Cr-Rh-Zn compound Cr5Rh6Zn in #71 by r2SCAN -> cohesive energy (E_coh) 4.48 eV per atom, total DOS at the Fermi energy 0.92 per eV per atom, unrenormalized Sommerfeld coefficient γ0 26.0 mJ/(mol K²), theoretical density 9.62 g/cc
Pt-Pd compound Pt3Pd7 in #38 by PBEsol+DMFT -> linear specific heat coefficient γ 46.21 mJ/(mol K²)
Ti2Cl3Br3 in #38 by PBEsol+DMFT -> linear specific heat coefficient γ 34.384 mJ/(mol K²)
Ca-Ni-Cu compound Ca2Ni2Cu in #71 by PBEsol+DMFT -> linear specific heat coefficient γ 6.250 mJ/(mol K²)
Mg-Zr-Rh compound Mg2Zr2Rh3 in #166 by r2SCAN -> E_hull 41 meV per atom, cohesive energy (E_coh) 5.14 eV per atom, total DOS at the Fermi energy 0.51 per eV per atom, unrenormalized Sommerfeld coefficient γ0 8.40 mJ/(mol K²), theoretical density 6.99 g/cc
Sr-Pd-Bi compound Sr2Pd2Bi in #15 by r2SCAN+rVV10 -> E_hull 71 meV per atom, cohesive energy (E_coh) 3.83 eV per atom, total DOS at the Fermi energy 0.43 per eV per atom, unrenormalized Sommerfeld coefficient γ0 5.05 mJ/(mol K²), theoretical density 7.74 g/cc, formation energy per atom including spin-orbit coupling -0.744 eV per atom
ruthenium silicide RuSi in #71 by r2SCAN -> E_hull 45 meV per atom, cohesive energy (E_coh) 6.10 eV per atom, total DOS at the Fermi energy 0.38 per eV per atom, unrenormalized Sommerfeld coefficient γ0 1.78 mJ/(mol K²), theoretical density 8.07 g/cc; vs experiment: RuSi (cubic): density = 8.246 g/cm³
erbium aluminum germanide ErAl2Ge2 in #164 by r2SCAN -> E_hull 0.0 meV per atom, total DOS at the Fermi energy 0.27 per eV per atom, unrenormalized Sommerfeld coefficient γ0 3.20 mJ/(mol K²), theoretical density 5.99 g/cc; vs experiment: density = 6.032 g/cm³ (Al2CaSi2 type, X-ray density, powder XRD Rietveld)
Ti-Rh-Au compound Ti4RhAu3 in #139 by PBEsol+DMFT -> linear specific heat coefficient γ 27.816 mJ/(mol K²)
Ti2Fe2Ir2InGa in #115 by r2SCAN -> E_hull 97 meV per atom, cohesive energy (E_coh) 5.25 eV per atom, total DOS at the Fermi energy 0.34 per eV per atom, unrenormalized Sommerfeld coefficient γ0 6.48 mJ/(mol K²), theoretical density 11.03 g/cc, formation energy per atom including spin-orbit coupling -0.470 eV per atom
silver copper sulfide AgCuS2 in #14 by PBEsol+DMFT -> linear specific heat coefficient γ 3.328 mJ/(mol K²)
Mo5N4 in P21/c by PET-MAD, harmonic, on a structure that the potential relaxed and DFT didn't -> edge ratio ν_high/ν_low of the lowest-lying vibrational band gap predicted by an ML potential (1 for a gapless spectrum) 1.25, zero-point vibrational energy (ZPVE) from a machine-learning interatomic potential 59.7 meV per atom, MLIP vibrational entropy S_vib at 298 K 179.1 J/(mol K)
a-In0.15Ge0.23Sb0.24Te0.38 by r2SCAN+rVV10 (remark: a learned potential made the glass) -> phonon entropy Sph (T = 300 K) 5.65 k_B per atom, zero-point energy per atom 19.6 meV per atom
Nb-Pd compound NbPd in #129 by PBEsol+DMFT -> linear specific heat coefficient γ 4.458 mJ/(mol K²)
B33 HfPt in Cmcm by PBEsol -> lowest q = 0 optical phonon frequency ν_opt (minus sign if imaginary) 89.08 cm^-1, directionally averaged linear coefficient of thermal expansion (CTE) at 300 K 7.436 ×10⁻⁶ K⁻¹, overall Grueneisen parameter (T = 300 K) 1.900, molar heat capacity at constant pressure and 300 K 49.86 J/(mol K), entropy at 298.15 K 84.06 J/(mol K)
5H-CaAlSi in P-6m2 by r2SCAN -> lattice vibrational entropy at 50 K 6.3 J/(mol K), lattice vibrational entropy at 100 K 24.6 J/(mol K), lattice vibrational entropy at 200 K 59.1 J/(mol K), lattice vibrational entropy at 298 K 84.6 J/(mol K), lattice vibrational entropy at 600 K 133.5 J/(mol K), lattice vibrational entropy at 1000 K 171.3 J/(mol K)
Pd3B2 in Pmn21 by PET-MAD, harmonic, at constant volume, on a structure that the potential relaxed and DFT didn't -> harmonic heat capacity at 298 K by a learned potential 102.0 J/(mol K)
iridium telluride IrTe2 in #12 by r2SCAN -> E_hull 0.0 meV per atom, cohesive energy (E_coh) 4.23 eV per atom, total DOS at the Fermi energy 0.17 per eV per atom, unrenormalized Sommerfeld coefficient γ0 1.23 mJ/(mol K²), theoretical density 10.21 g/cc, formation energy per atom including spin-orbit coupling -0.321 eV per atom; vs experiment: Sommerfeld coefficient = 1.8 mJ/(mol K²) (at low temperatures, from the heat capacity, on a polycrystal); IrTe2 (P-3m1): density = 10.3 g/cm³ (X-ray density)
PdBr3 in C2/m by PBEsol+DMFT -> linear specific heat coefficient γ 8.076 mJ/(mol K²)
Ca-Ag-Au compound CaAg2Au8 in #12 by r2SCAN -> E_hull 38 meV per atom, cohesive energy (E_coh) 3.44 eV per atom, total DOS at the Fermi energy 0.25 per eV per atom, unrenormalized Sommerfeld coefficient γ0 6.6 mJ/(mol K²), theoretical density 15.21 g/cc, formation energy per atom including spin-orbit coupling -0.232 eV per atom
Zn(H2PO4)2·2H2O in #14 by r2SCAN+rVV10 -> lattice vibrational entropy at 50 K 21 J/(mol K), lattice vibrational entropy at 100 K 71 J/(mol K), lattice vibrational entropy at 200 K 174 J/(mol K), lattice vibrational entropy at 298 K 265 J/(mol K), lattice vibrational entropy at 600 K 485 J/(mol K), lattice vibrational entropy at 1000 K 691 J/(mol K)
Ru-Pt compound RuPt in #123 by PBEsol -> directionally averaged linear coefficient of thermal expansion (CTE) at 300 K 7.699 ×10⁻⁶ K⁻¹, overall Grueneisen parameter (T = 300 K) 2.543, molar heat capacity at constant pressure and 300 K 50.28 J/(mol K), entropy at 298.15 K 69.18 J/(mol K)
magnesium nickel silicide MgNi3Si2 in #194 by r2SCAN, quasi-harmonic to first order, at constant pressure, with the electrons' part, if any -> r2SCAN isobaric heat capacity at 300 K 137.4 J/(mol K)
MnFe2SnN in P4/mmm by r2SCAN -> E_hull 165 meV per atom, cohesive energy (E_coh) 4.19 eV per atom, total DOS at the Fermi energy 0.42 per eV per atom, unrenormalized Sommerfeld coefficient γ0 4.95 mJ/(mol K²), theoretical density 7.84 g/cc, formation energy per atom including spin-orbit coupling -0.069 eV per atom
VWSi2C4 in #156, on the lattice of NbWSi2C4 by PBEsol+DMFT -> linear specific heat coefficient γ 6.824 mJ/(mol K²)
La3Ni8Zn in R3m by r2SCAN -> E_hull 37 meV per atom, cohesive energy (E_coh) 4.47 eV per atom, total DOS at the Fermi energy 0.52 per eV per atom, unrenormalized Sommerfeld coefficient γ0 14.8 mJ/(mol K²), theoretical density 8.64 g/cc
Ba-Sr-Zn compound Ba3SrZn8 in #156 by r2SCAN -> E_hull 52 meV per atom, cohesive energy (E_coh) 1.82 eV per atom, total DOS at the Fermi energy 0.53 per eV per atom, unrenormalized Sommerfeld coefficient γ0 15.0 mJ/(mol K²), theoretical density 5.81 g/cc
Ba2InO3Cl in #129 by r2SCAN -> heat capacity at constant volume (50 K) 49.0 J/(mol K), heat capacity at constant volume (100 K) 98.7 J/(mol K), heat capacity at constant volume (200 K) 140.0 J/(mol K), heat capacity at constant volume (298 K) 155.4 J/(mol K), heat capacity at constant volume (600 K) 169.4 J/(mol K), heat capacity at constant volume (1000 K) 172.9 J/(mol K)
Hf-Mn-Co compound Hf3MnCo2 in #123 by r2SCAN -> E_hull 47 meV per atom, cohesive energy (E_coh) 5.57 eV per atom, total DOS at the Fermi energy 0.50 per eV per atom, unrenormalized Sommerfeld coefficient γ0 7.08 mJ/(mol K²), theoretical density 12.47 g/cc, formation energy per atom including spin-orbit coupling -0.287 eV per atom
niobium germanide NbGe2 in #139 by PBEsol -> lowest q = 0 optical phonon frequency ν_opt (minus sign if imaginary) 166.4 cm^-1, directionally averaged linear coefficient of thermal expansion (CTE) at 300 K 9.390 ×10⁻⁶ K⁻¹, α⊥c(300 K) 9.374 ×10⁻⁶ K⁻¹, αc at 300 K 9.422 ×10⁻⁶ K⁻¹, overall Grueneisen parameter (T = 300 K) 1.778, molar heat capacity at constant pressure and 300 K 72.18 J/(mol K)
Sr-Pd-In compound SrPdIn2 in #63 by r2SCAN -> average atomic volume at 300 K 25.14 A^3/atom, crystal density (300 K) 7.00 g/cc, B_static 48 GPa, incompressibility at 0 K 47 GPa, incompressibility at 300 K 44 GPa, heat capacity at constant pressure (T = 300 K) 101.2 J/(mol K)
Pd2OF3 in Pm by r2SCAN -> E_hull 72 meV per atom, cohesive energy (E_coh) 3.39 eV per atom, total DOS at the Fermi energy 0.10 per eV per atom, unrenormalized Sommerfeld coefficient γ0 1.44 mJ/(mol K²), theoretical density 6.14 g/cc